Simulation summary

r2SCAN+rVV10 run on ordered NbSe1.5S0.5 (space group P3m1) finished: mean Bader charge on niobium atoms = 1.58 e, mean Bader charge on selenium atoms = -0.75 e, mean Bader charge on sulfur atoms = -0.92 e
r2SCAN run on Sn3AlZr2 (space group Amm2) finished: first-neighbor distance r(Al–Sn) = 2.90 Å, first-neighbor distance r(Zr–Sn) = 2.94 Å
r2SCAN run on spinel In5AgS8 finished: energy above the ground-state hull = 0.0 meV atom⁻¹, cohesive energy E_c = 3.47 eV per atom, calculated density = 4.84 g/cm3 [measured: Ag0.5In2.5S4 (alloy, spinel, Fd-3m): density 4.92 g/cm³ (X-ray density)]
r2SCAN run on Al2PdIr (space group P4/mmm) finished: real relative permittivity (n² − k²) at 633 nm = -4.3, imaginary part of the relative permittivity at 633 nm = 7.2
r2SCAN+rVV10 run on C6H8O6 (space group P21) finished: shear modulus G = 11.3 GPa, Young's modulus of elasticity = 28.9 GPa, transverse contraction ratio = 0.28, calculated density = 1.87 g/cm3, bulk modulus = 22.2 GPa, universal anisotropy index (5G_V/G_R + K_V/K_R − 6) = 0.94
r2SCAN+U run on Ni3V2O8 (nickel orthovanadate) (space group Cmce) finished: average linear CTE at 1000 K = 9.0 ×10⁻⁶ K⁻¹, average linear CTE at 1300 K = 9.1 ×10⁻⁶ K⁻¹
HSE06 run on polar orthorhombic zirconium oxide, point defect W_Zr (remark: further charges may be stable) finished: ZPL (h⁺ capture at q = +1) = 2.95 eV, reorganization energy for hole capture by the q = +1 defect = 0.93 eV, average phonon energy ⟨ħω⟩ for hole trapping at a defect of charge +1 = 77 meV, lower bound to the Huang-Rhys S factor for hole capture at a centre in charge state +1 = 12.2, classical barrier height E_b for nonradiative h⁺ capture at q = +1 = 1.09 eV, vertical emission energy for radiative hole capture by the +1 state = 2.02 eV
r2SCAN run on IrNiHfMg (space group F-43m) finished: real relative permittivity (n² − k²) at 633 nm = -2.0, imaginary part of the relative permittivity at 633 nm = 8.4
r2SCAN+U shifted to the HSE06 gap run on NbTiO4 (space group P-1) finished: calculated absorption onset energy minus bandgap = 0.16 eV, photon energy hν at the 10 per micron onset of direct absorption = 2.35 eV, absorption coefficient at 589 nm from direct transitions = 1.1 per μm, theoretical maximum power conversion efficiency of a 0.5 μm thick solar cell from direct absorption = 19.7 %
r2SCAN+rVV10 run on C40H32N2O4 (space group P-1) finished: mean Bader charge on carbon atoms = 0.08 e, mean Bader charge on hydrogen atoms = 0.13 e, mean Bader charge on oxygen atoms = -1.21 e, mean Bader charge on nitrogen atoms = -1.29 e
HSE06 run on GaNi3 (space group I4/mmm) finished: DOS within ~0.2 eV of E_F = 0.467 states/eV per atom, Fermi velocity averaged over the Fermi surface = 4.619 10⁵ m/s
r2SCAN run on K3TaO4 (space group I-42m) finished: energy above the ground-state hull = 49 meV atom⁻¹, cohesive energy E_c = 5.14 eV per atom, calculated density = 3.47 g/cm3, SOC-corrected formation energy = -2.410 eV per atom
r2SCAN run on CuSr2Ge2Si (space group Fmmm) finished: plasma energy ħω_p = 1.69 eV, root-mean-square Fermi velocity = 4.29 ×10⁵ m/s, figure of merit ρ_0λ = 77.3 ×10⁻¹⁶ Ω m², minimum plasma energy ħω_p = 1.26 eV, ħω_p (max) = 1.92 eV, resistivity–mean free path product along the best axis = 59.2 ×10⁻¹⁶ Ω m²
AM05 run on AlB2-type holmium diboride finished: average volume per atom = 11.6 Å3/atom [measured: volume 11.85 Å³/atom (diffraction)]
r2SCAN+rVV10 run on C16H6CoN10 (space group P21/c) finished: net magnetization = 0.00 Bohr magnetons per atom
r2SCAN run on bismite (bismuth trioxide), (010) surface plane, O-terminated, with Bi beneath, from the bulk band edges finished: E_vac − E_VBM = 5.26 eV
r2SCAN run on Ta4CrMn (space group P4/mmm) finished: ε_2 at 3 eV excluding the intraband (Drude) term = 24, ε_2 at 5 eV excluding the intraband (Drude) term = 12
HSE06 run on NiPdLaSb2 (space group P4/nmm), neutral point defect v_Ni, supercell of 30 atoms finished: DOS within ~0.4 eV of E_F = 0.352 states/eV per atom
HSE03 run on CdZn2MgCa (space group I-4m2) finished: lowest zone-centre optic mode frequency (negative when imaginary) = 90.46 cm^-1
an optimally tuned hybrid (PBE-based, with a spin-orbit correction) run on Cu2P7 (space group C2/m) finished: calculated optimally tuned hybrid-functional separation between the lowest direct gap and the fundamental gap = 0.00 eV
BLYP run on braunite Mn7SiO12 finished: C33 = 268 GPa, C44 = 70.4 GPa, C66 = 55.1 GPa
r2SCAN+rVV10 with HSE06 band edges run on Zn2CdMgTe4 (space group I-42m), point defect v_Zn, at the defect's most favorable μ limit (remark: further charges may be stable) finished: formation energy (E_F = E_g/2) = 0.88 eV
r2SCAN run on ZnIr2S4 (space group Fd-3m) finished: zz component of the Zn electric-field-gradient tensor in its principal axis system = 0.00 ×10²¹ V/m², zz component of the S electric-field-gradient tensor in its principal axis system = 0.59 ×10²¹ V/m², η_Q(S) = 0.00, unsigned quadrupole coupling constant (QCC) of S = 0.998 MHz, position of the highest-frequency peak in the sulfur NQR spectrum = 0.499 MHz
PBEsol run on AlNiCoTi (space group Pmmm) finished: bulk modulus K = 186 GPa